Simulation summary

We ran r²SCAN with HSE06 band edges on a Ga self-interstitial in Ga7BN8 [Cm] (in the growth limit that most favours this defect) (remark: further charges may be stable) and found that its defect formation energy of the +3 charge state for EF at the valence band edge is -2.30 eV, its defect formation energy of the +2 charge state for EF at the valence band edge is 0.25 eV, its defect formation energy of the +1 charge state for EF at the valence band edge is 3.42 eV and its defect formation energy of the 0 charge state for EF at the valence band edge is 6.78 eV.
When Nb4ZrN5 [C2/m] is calculated with DFT (r2SCAN), the mean distance d_avg of the 6 nearest atoms from the Zr site is 2.225 Å.
When Ca2CdZnZr2Ti2O12 [P42] is calculated with MS2, the volume per atom is 11.6 Å³ per atom.
When a (110)-oriented FeMgY2C surface [P4/mmm] (a half layer of Y termination above MgFeC) is calculated with DFT (r2SCAN), the mean in-plane tensile surface stress is 0.7 N/m.
We ran DFT (r2SCAN) on YPt2Al3 [C2/m] and found that its unscreened Drude ħω_p is 4.14 eV, its smallest eigenvalue of the unscreened plasma frequency tensor is 3.18 eV, its lowest plasmon excitation energy is 16.45 eV, its plasmonic quality factor −ε1/ε2 at 633 nm is 0.82, its total solar absorptance of an opaque surface is 35 % and its light transmittance τv of a 10 nm layer is 40 %.
When AgPdLa [Pnma] is calculated with DFT (r2SCAN), the mean atoms-in-molecules (AIM) basin volume for La is 22.3 Å3, the mean atoms-in-molecules (AIM) basin volume for Pd is 23.9 Å3 and the mean atoms-in-molecules (AIM) basin volume for Ag is 21.9 Å3.
We ran r²SCAN+rVV10+SOC on C2H18CdN2O12S2 [P-1] (external pressure of 1 GPa) (remark: doubtful) and found that its directionally averaged hole effective mass (harmonic mean) is 3.794 m₀.
When CoCl2 (2L) is calculated with r²SCAN+rVV10, the W_sep is 0.209 J/m², the in-plane interlayer spring constant per unit area (k∥) is 10.8 GPa/nm and the interlayer gap d_gap (nucleus to nucleus) is 3.093 Å.
We ran r²SCAN+U on ZnInMoF6 [P312] (at 300 K) and found that its median mean free path Λ of thermal energy carriers is 1.8 nm, its thermal-conductivity-weighted median phonon group velocity is 1.5 km/s and its median lifetime of the phonons responsible for heat conduction is 1.2 ps.
When As replacing S in IrPS [P213] (in the growth limit that most favours this defect) is calculated with r²SCAN with HSE06 band edges, the defect formation energy of the 0 charge state for EF at the valence band edge is 1.72 eV and the defect formation energy of the -1 charge state for EF at the valence band edge is 1.95 eV.
We ran DFT (r2SCAN) on Ga2Pd8Se [C2/m] and found that its C46 is 6.8 GPa.
We ran G0W0+BSE on InPS4 [I222] and found that its Eb (lowest direct exciton) is 0.790 eV and its RI at 589 nm (incl. excitons) is 2.295. As measured, InPS4 (I-4) has a refractive index of 2.3784 (at 577 nm, in the basal plane).
When pyrite-type SnO2 [Pa-3] is calculated with hybrid DFT (HSE06), the volume per atom is 11.0 Å³ per atom. In the lab, SnO2 (P42/mnm) shows a volume of 11.92 Å³/atom (diffraction).
When K2GeSi3O9 [P63/m] is calculated with DFT (r2SCAN), the calculated density is 3.32 g/cm3 and the E_coh per atom is 5.64 eV per atom.
When a random solid solution of ZnSnSb0.75As1.25 [I-42d] is calculated with hybrid DFT (HSE06), the calculated E_gap with SO coupling is 0.35 eV and the calculated band gap bowing parameter is 0.85 eV.
When CuAl2GeO6 [P-3m1] is calculated with rev-vdW-DF2, the volume per atom is 10.6 Å³ per atom.
We ran DFT (r2SCAN) on AuMg2Ba [Cmcm] and found that its L* value is 79, its a* value is 1, its b* value is -10 and its C* (CIELAB color) is 10.
When AlGaHgTe2Se2 [C2] is calculated with DFT (r2SCAN), the mean high-frequency relative permittivity is 7.901 and the directionally averaged long-wavelength refractive index is 2.811.
When AlGaBaO4 [C2] is calculated with DFT (r2SCAN), the calculated Eg of the non-polar reference phase is 3.20 eV.
We ran hybrid DFT (HSE06) on CuGeO3 [P-1] and found that its calculated minimum vertical gap between the valence and conduction bands is 3.94 eV. When CuGeO3 (dehydrated dioptase type, R-3) is measured, the band gap is 3.47 eV (powder, 300 K, UV-VIS reflectance).
When SnBa2Te3 [C2/c] is calculated with r²SCAN and r²SCAN+rVV10, the high-frequency relative permittivity is 7.69, the index of refraction (n) is 2.77, the double refraction is 0.156, the R (below Eg) is 0.221, the electronic polarizability volume is 39.7 Å³ per formula unit and the ωLO,max is 146 cm-1.
When a (001)-oriented SrLi2Br4 surface [Pnma] is calculated with DFT (r2SCAN), the surface ionization energy is 7.07 eV.
When a film of cubic ZnS(110) on MoO3(100) is calculated with r²SCAN+rVV10 with HSE06 band edges, the barrier height for holes going from ZnS to MoO3 is 2.64 eV and the barrier height for electrons going from MoO3 to ZnS is 2.84 eV.
We ran DFT (r2SCAN) on Ni2SbAs [Pbcm] and found that its resistivity × MFP, worst axis is 11.3 ×10⁻¹⁶ Ω m².